{"formula": "YbPuO4", "sg": "R-3m", "xc": "HSE", "theoretical band gap [eV]": 2.6}
{"formula": "LiNiPt2O6", "sg": "C2/m", "xc": "HSE", "theoretical band gap [eV]": 2.0}
{"formula": "Ni2Mo3O8", "sg": "P63mc", "case": "on the r2SCAN+U structure", "xc": "PBE0", "theoretical band gap [eV]": 3.5, "lab value": "band gap 1.7 eV (polar hexagonal A2Mo3O8 (kamiokite type), single crystal, optical transmittance)"}
{"formula": "CuP4N7", "sg": "Pmn2_1", "xc": "r²SCAN", "theoretical band gap [eV]": 3.2}
{"formula": "Sc3HfTi4N8", "sg": "C2/m", "xc": "r²SCAN", "theoretical band gap [eV]": 0.0}
{"formula": "Ga4BaSe7", "sg": "Pc", "case": "at the r2SCAN+rVV10 geometry", "xc": "HISS", "theoretical band gap [eV]": 3.0, "lab value": "band gap 2.73 eV"}
{"formula": "ordered Ga0.5Al0.5N", "sg": "R3m", "xc": "TM", "theoretical band gap [eV]": 2.7}
{"formula": "HfSe3", "sg": "P2_1/m", "xc": "r2SCAN+D3(BJ)", "theoretical band gap [eV]": 0.5, "lab value": "band gap 1.02 eV"}
{"formula": "PdTl2Se2", "sg": "Pbam", "xc": "r2SCAN+rVV10", "theoretical band gap [eV]": 0.0}
{"formula": "Sr2PN3", "sg": "Cmce", "xc": "HSE", "theoretical band gap [eV]": 3.4}
{"formula": "AlHgSbTe", "sg": "R3m", "xc": "r2SCAN+rVV10", "theoretical band gap [eV]": 0.6}
{"formula": "Pd2MoSi3", "sg": "Pmc2_1", "xc": "r²SCAN", "theoretical band gap [eV]": 0.0}
{"formula": "Cr2AcYO8", "sg": "F222", "xc": "r2SCAN+U", "theoretical band gap [eV]": 0.4}
{"formula": "CuAu-ordered GaAs0.5P0.5", "xc": "GW (G0W0@r2SCAN)", "theoretical band gap [eV]": 2.0, "lab value": "GaAs0.5P0.5 (alloy, F-43m): band gap 2.0 eV (300 K)"}
{"formula": "Lu2RuP", "sg": "Amm2", "case": "on the lattice of La2RuP", "xc": "PBEsol+DMFT", "theoretical band gap [eV]": 0.0}
{"formula": "AlB3O6", "sg": "P6_3/mmc", "xc": "HSE", "theoretical band gap [eV]": 7.1}
{"formula": "Bi3Al2Cs3", "sg": "P2_1/m", "xc": "HSE", "theoretical band gap [eV]": 1.1}
{"formula": "DyTb3Li4Te8", "sg": "R-3m", "xc": "HSE", "remark": "4f levels left out", "theoretical band gap [eV]": 1.5}
{"formula": "Cs6SF4", "sg": "Cmcm", "xc": "HSE", "theoretical band gap [eV]": 3.2}
{"formula": "Ca3P2O8", "sg": "Amm2", "xc": "HSE", "theoretical band gap [eV]": 6.4}
{"formula": "PtPd3Tl2S6", "sg": "P-3m1", "xc": "r²SCAN", "theoretical band gap [eV]": 0.9}
{"formula": "Mg2GeSe4", "sg": "Fd-3m", "case": "external pressure of 4.5 GPa", "xc": "PBE0", "theoretical band gap [eV]": 1.0, "lab value": "Mg2GeSe4 (orthorhombic, Pnma) at ambient pressure: band gap 2.02 eV (single crystal)"}
{"formula": "weberite-type TaGd3O7", "sg": "C222_1", "xc": "HSE", "theoretical band gap [eV]": 5.1}
{"formula": "In2HfO5", "sg": "Cmcm", "xc": "vdW-DF3-opt1", "theoretical band gap [eV]": 2.4}
{"formula": "columbite Nb2MnO6", "xc": "HSE", "theoretical band gap [eV]": 3.6}
{"formula": "Zn2CuRu", "sg": "Fm-3m", "xc": "rMS-RPBEl", "theoretical band gap [eV]": 0.0}
{"formula": "Na2LaAgI6", "sg": "P-3m1", "xc": "DSH", "theoretical band gap [eV]": 5.6}
{"formula": "FeSc3O6", "sg": "Pna21", "xc": "HSE", "theoretical band gap [eV]": 4.5}
{"formula": "TaHfVC3 (100) surface", "sg": "I4mm", "case": "film thickness 9.4 Å", "xc": "HSE", "theoretical band gap [eV]": 0.0}
{"formula": "RuNb7", "sg": "Im-3m", "case": "under uniaxial strain of +4.5% in the [001] direction", "xc": "HSE", "theoretical band gap [eV]": 0.0}
{"formula": "AgTlTeCl6", "sg": "P312", "xc": "HSE", "theoretical band gap [eV]": 3.0}
{"formula": "Li2SrBr4", "sg": "P4122", "xc": "r²SCAN", "theoretical band gap [eV]": 5.3}